Computed values

With DFT-PBE, we obtain for B2 TiNi a magnetic moment per atom of 0.00 μ_B/atom.
With DFT (r2SCAN), we obtain for Ni1 Pd4 Pt1 (P2/m) a mean atomic volume of 14.5 A^3/atom.
Calculations on S on O's site in K3VO3S (P21/m) (site 2e at 0.69 0.25 0.52) with r2SCAN with HSE06 band edges (remark: further charges may be stable) yield a zero-phonon line for electron capture in charge state +1 of 3.53 eV, a Franck–Condon shift for electron capture at charge +1 of 0.84 eV, a mean energy of the phonons coupled to electron capture by a center of charge +1 of 40 meV, a lower bound on the electron–phonon coupling strength (Huang–Rhys S) for electron capture at defect charge +1 of 21.0, a classical barrier for nonradiative electron capture in the +1 charge state of 2.16 eV and an emission peak energy for radiative electron capture in charge state +1 of 2.69 eV.
With DFT (r2SCAN), we obtain for Cu3 Pt5 (Cmmm) an average Bader charge of Pt of -0.26 e and an average Bader charge of Cu of 0.44 e.
With B3PW91, we obtain for Cu2HgGeS2Se2 (Fmm2) a calculated smallest valence-to-conduction band gap at the same k-point of 1.126 eV.
With vdW-DF2, we obtain for wüstite (FeO) a formation energy from the elements of -1.13 eV/atom. When it is measured, the formation enthalpy is -272 kJ/mol (powder, tabulated thermochemical value).
Calculations on C3 P3 Ti4 W2 (C2/c) with DFT (r2SCAN) yield a plasma energy of 2.99 eV, an rms Fermi velocity ⟨v_F²⟩^(1/2) of 3.67 ×10⁵ m/s, a resistivity–mean free path product (ρλ) of 22.0 ×10⁻¹⁶ Ω m², a min. plasma freq. of 2.73 eV, a plasma frequency along the direction where it is highest of 3.17 eV and a best-axis ρλ of 19.8 ×10⁻¹⁶ Ω m².
Calculations on La12 Na1 O24 Sn2 V1 (R3) with hybrid DFT (HSE06) yield a calculated band-gap energy (incl. SOC) of 3.31 eV.
With DFT (r2SCAN), we obtain for beta-Ga2Se3 (uniaxial strain ε = +2% along [001]) a calculated smallest valence-to-conduction band gap at the same k-point of 1.575 eV. When unstrained Ga2Se3 (β, Cc) is measured, the band gap is 1.98 eV (300 K, electrical).
With hybrid DFT (HSE06), we obtain for the (11-20) surface of SrSnS3 (R-3) (13.6 Å film) a calculated smallest valence-to-conduction band gap at the same k-point of 2.321 eV.
With DFT-PBEsol, we obtain for Cs2PbBrI3 (Immm) a directionally averaged hole effective mass (harmonic mean) of 0.258 m₀.
Calculations on In6WO12 (R-3) (-1.2% uniaxial strain along [0001]) with DFT (r2SCAN) yield a lattice parameter a of 9.556 Å, a lattice parameter c of 8.843 Å, a density of 7.584 g/cm³, an average nearest-neighbor distance of 2.022 Å, a shortest In–X distance (X in the first shell) of 2.078 Å and a longest In bond length in the first coordination shell of 2.296 Å. Experiment gives unstrained In6WO12 (rhombohedral, R-3) a = 9.48, c = 8.941 Å (powder, X-ray diffraction).
With DFT (r2SCAN), we obtain for the (110) surface of CuBS2 (I-42d) (ending in S over CuB) an offset of the empty surface band minimum below the bulk CBM of 0.43 eV and an average surface stress (f_xx + f_yy)/2 (positive in tension) of 1.5 N/m.
With hybrid DFT (HSE06), we obtain for the (241) surface of ordered Mg0.75Zn0.25O (Cmmm) (outermost layer Mg3ZnO4, subsurface Mg3ZnO4, from the bulk band edges) a surface IP of 6.34 eV.
With r2SCAN with HSE06 band edges, we obtain for O-terminated diamond (001) contacted by ZrPt3 (remark: this method failed its lab check) an E_c − E_F at the interface of 3.36 eV and an E_F − E_v at the interface of 1.94 eV.
With DFT (r2SCAN), we obtain for La1 Sc2 Zr1 (R3m) a width of the energy range where the principal components of Re ε differ in sign of 0.00 eV and an average imaginary part of the interband relative permittivity (800–2500 nm) of 47.
Calculations on O substituting for S (O_{S}) in chalcopyrite CuAlS2 (I-42d) (substitution level 1/16) with hybrid DFT (HSE06) (remark: doubtful: it includes the strain energy of another functional's geometry) yield a substitution energy E_sub of -1.94 eV.
With hybrid DFT (HSE06), we obtain for Ca1 F4 Pb1 (P4/mmm) (remark: doubtful: it includes the strain energy of another functional's geometry) a ΔE_mix vs. Fm-3m CaF2 and Fm-3m PbF2 of 20.64 meV per atom.
Calculations on the (001) surface of Br5 K1 Sn2 (I4/mcm) (outermost layer a half-occupied layer of Sn2Br, subsurface 2 Br, from the bulk band edges) with hybrid DFT (HSE06) yield a conduction band minimum below the vacuum level of 3.37 eV.
With DFT (r2SCAN), we obtain for α-Bi(SeO3)Cl an elastic constant C44 of 27.1 GPa, an elastic constant C55 of 24.5 GPa and an elastic constant C66 of 21.0 GPa.
Calculations on C4 O1 Y1 Zr4 (I4/m) (spin-orbit: if heavy) with phonons alone in r2SCAN, at 300 K yield a resistivity due to electron-phonon scattering at 300 K of 20.94 micro-ohm cm and a r2SCAN electron mean free path at 300 K, including any spin-orbit correction of 11.3 nm.
Calculations on Ga1 Pd1 (P213) with DFT (r2SCAN) yield a vibrational contribution to the free energy at 50 K of 26 meV per atom, a vibrational contribution to the free energy at 100 K of 22 meV per atom, a vibrational contribution to the free energy at 200 K of 0.0 meV per atom, a vibrational contribution to the free energy at 298 K of -32 meV per atom, a vibrational contribution to the free energy at 600 K of -176 meV per atom and a vibrational contribution to the free energy at 1000 K of -426 meV per atom.
With hybrid DFT (HSE06), we obtain for Lu2Br3 (C2/m) a calculated E_g of 1.26 eV.
With r2SCAN+rVV10, we obtain for Au3 Co2 Ni1 O6 (C2/m) (remark: not the ground state) a formation energy from the elements of -0.93 eV/atom.
With DFT (r2SCAN), we obtain for DyRhSi (Pnma) a bulk elastic modulus of 134 GPa.
With r2SCANh, we obtain for Ba2Co2O5 (P21) a mean atomic volume of 15.2 A^3/atom.
With r2SCAN+U+rVV10, we obtain for Cl8 Fe2 K1 Ni1 (C2/m) a mean atomic volume of 25.1 A^3/atom.
With DFT (r2SCAN), we obtain for Ca1 Pd4 Sn3 Sr2 (P-4m2) a real part of the relative permittivity at 633 nm of -6.4 and an optical dielectric constant (imaginary part, 633 nm) of 9.2.
Calculations on LiSr2C3H (P4/mbm) with r2SCAN shifted to the HSE06 gap yield a refractive index in the long-wavelength limit of 2.46, an ε_∞ of 6.07, a real refractive index (589 nm) of 2.80, a birefringence Δn at long wavelengths of 0.304, an optical anisotropy Δn (589 nm) of 0.414 and an E_onset (direct absorption, α = 1/μm) of 2.37 eV.
Calculations on rhombohedral ScCuO2 with hybrid DFT (HSE06) yield a mean atomic volume of 12.9 A^3/atom. In experiments on ScCuO2 (R-3m), the volume is 12.75 Å³/atom (diffraction).
With hybrid DFT (HSE06), we obtain for the Mg-vacancy pair (Mg_{Ga}–Vac_{P}) in zinc blende GaP a spin magnetic moment in the +2 charge state of 0 μ_B, a spin magnetic moment in the 0 charge state of 0 μ_B, a spin magnetic moment in the -1 charge state of 1 μ_B, a spin magnetic moment in the -2 charge state of 0 μ_B and a spin magnetic moment in the -3 charge state of 1 μ_B.
Calculations on Ho on Na's site in Rb2NaHoF6 (I4/m) with r2SCAN with HSE06 band edges (remark: further charges may be stable) yield a number of unpaired non-4f electrons (q = +2) of 0.00, a number of unpaired non-4f electrons (q = +1) of 1 and a number of unpaired non-4f electrons (q = 0) of 0.00.